{"formula": "La2N6PaPu", "sg": "P2_1/c, #14", "xc": "r2SCAN", "cell volume per atom [A^3/atom]": 15.2}
{"formula": "Br6NaTiTl2", "sg": "P-1, #2", "xc": "r²SCAN+U+rVV10", "hull distance [meV per atom]": 3, "density ρ [g/cm^3]": 5.28, "SOC-corrected formation energy [eV per atom]": -1.273}
{"formula": "Cu3O6Pd", "sg": "P2/m, #10", "xc": "r2SCAN", "electronic DOS at the Fermi energy [per eV per atom]": 0.24}
{"formula": "AgAuMo16", "sg": "C2/m, #12", "case": "uniaxially strained by +1.6% along [100]", "xc": "PET-MAD-S 1.6 (machine-learned potential)", "energy difference ΔE with respect to the unstrained lattice [meV per atom]": 2.447, "uniaxial stress (+ tensile, − compressive) [GPa]": 3.133}
{"formula": "Nb3W4", "sg": "I4/mmm, #139", "xc": "r2SCAN", "electronic DOS in a window of about ±0.2 eV centered on the Fermi energy [states/eV per atom]": 0.497}
{"formula": "Cu4NbPd", "sg": "F-43m, #216", "xc": "r2SCAN", "electronic DOS at the Fermi energy [per eV per atom]": 0.73}
{"formula": "PdSe4Ti", "sg": "P2/m, #10", "xc": "r²SCAN+rVV10", "formation energy [eV per atom]": -0.74}
{"formula": "LaPdAu4", "sg": "P-6m2", "xc": "PBEsol + spin-orbit coupling", "Tc (μ* = 0.10) [K]": 0.28, "Tc (μ* = 0.16) [K]": 0.00}
{"formula": "Mg3HgS4", "sg": "P-43m", "case": "F on S's site, in the growth that favours it most", "xc": "r²SCAN with HSE06 band edges", "E_form (EF at midgap) [eV]": 1.24}
{"formula": "F5GaMg", "sg": "C222_1, #20", "case": "V_F, 8c (0.2, 0.1, 1.0)", "xc": "HSE06", "remark": "further charges may be stable", "transition level ε(0/+1) measured from the VBM [eV]": 6.39, "transition level ε(0/+1) measured down from the CBM [eV]": 1.94, "transition level ε(-1/0) measured from the VBM [eV]": 6.44, "transition level ε(-1/0) measured down from the CBM [eV]": 1.89}
{"formula": "Dy3Si2O6Cl5", "sg": "C2/m", "xc": "r2SCAN", "Pugh's ductility index (B/G)": 1.99, "P-wave velocity VP [km/s]": 4.82, "shear wave velocity [km/s]": 2.64, "mean sound velocity vm [km/s]": 2.94, "ΘD [K]": 327, "κph,min [W/(m K)]": 0.78}
{"formula": "ZrMn4Al8", "sg": "I4/mmm", "case": "(110) surface, ending in half a plane of Mn over 2 Al", "xc": "r2SCAN", "outward shift δz of outer Mn atoms with respect to mid-slab [Å]": 0.05}
{"formula": "CaNi2Rh3", "sg": "P6/mmm, #191", "case": "(20-21) surface plane, without spin polarization", "xc": "r2SCAN", "work function Φ [eV]": 4.09}
{"formula": "Ag3Se4Ta", "sg": "P-43m, #215", "xc": "r²SCAN+rVV10", "electron DOS effective mass [m₀]": 1.8, "CB effective density of states at 300 K [cm⁻³]": 6.3e+19, "gap to the next-higher conduction band [eV]": 0.30, "mh* [m₀]": 0.74, "mh* (DOS) [m₀]": 1.9, "hole effective density of states (Nv) at 300 K [cm⁻³]": 6.7e+19}
{"formula": "CuFSeSr", "sg": "P4/nmm, #129", "case": "uniaxially strained by -2% along [110]", "xc": "PET-OMAD-S (machine-learned potential)", "cell volume per atom [A^3/atom]": 17.5, "experiment": "unstrained CuFSeSr (P4/nmm): volume = 18.25 Å³/atom (diffraction)"}
{"formula": "Cs2CdH4", "sg": "I4/mmm", "xc": "AM05", "computed smallest valence-to-conduction band gap at the same k-point [eV]": 1.999}